EuSnS₂ in P2₁/c; r2SCAN+rVV10; sizes of spin moments (with spin-orbit coupling, Eu): 6.78 μB; net spin moment (with spin-orbit coupling): 6.98 μB per formula unit
NdTl₃ in Pm3̄m; r2SCAN meta-GGA; absorption of a small sphere in water (400 to 700 nm): 16 μm²/μm³; absorption of a small sphere in water (700 to 1350 nm): 3.4 μm²/μm³
Na₂CdBr₄ in Cmmm, -1.5% axial strain in the [001] direction; HSE06+BSE; binding energy of the lowest direct exciton: 0.797 eV; reflectance at 589 nm: 10.92 %; refractive index at 589 nm: 1.987
Eu2IrGa3 in P63/mmc; r2SCAN meta-GGA; rms displacement at 298 K (Eu, c): 0.087 Å; rms displacement at 298 K (Eu, perpendicular to c): 0.091 Å; rms displacement at 298 K (Ir, c): 0.063 Å; rms displacement at 298 K (Ir, perpendicular to c): 0.084 Å; rms displacement at 298 K (Ga, c): 0.079 Å; rms displacement at 298 K (Ga, perpendicular to c): 0.091 Å
Ba₆Pt₃Au in P2₁/m; r2SCAN meta-GGA; nearest neighbours (Ba–Pt): 3.09 Å; nearest neighbours (Ba–Au): 3.41 Å
monoclinic hafnium oxide, Nb_Hf-N_O; HSE06 hybrid DFT; binding energy (positive if they attract) (Fermi level at mid-gap): 0.71 eV; binding energy (positive if they attract) (Fermi level at the conduction band's bottom): -0.23 eV; binding energy (positive if they attract) (between neutral defects): 2.88 eV
Ti₃In in Pm3̄m; r2SCAN meta-GGA; volume: 19 Å³/atom
UNbC₂ in R3̄m, spin-paired calculation; r2SCAN meta-GGA; formation energy: -0.5 eV/atom
Mg₁₅Zr in P6̄m2; r2SCAN meta-GGA; unscreened plasma energy of free electrons: 3.90 eV; least unscreened plasma energy over polarisations: 3.23 eV; lowest plasmon: 11.29 eV; plasmonic quality −ε1/ε2 at 633 nm: 1.3; sunlight absorbed by an opaque piece: 20 %; daylight through a 10 nm film: 20 %
chalcopyrite copper gallium sulfide; rev-vdW-DF2; lattice constant a: 5.345 Å; lattice constant c: 10.581 Å [observed: a = 5.355, c = 10.485 Å]
UCuSb in P6₃/mmc; DFT-LDA; density of states within about 0.4 eV of the Fermi level: 1.635 states/eV per atom; spin polarisation near the Fermi level: 28.97 %; largest spin moment on one atom: 1.833 μB
BaLa₃MgAlO₈ in Amm2; r2SCAN meta-GGA; volume: 14 Å³/atom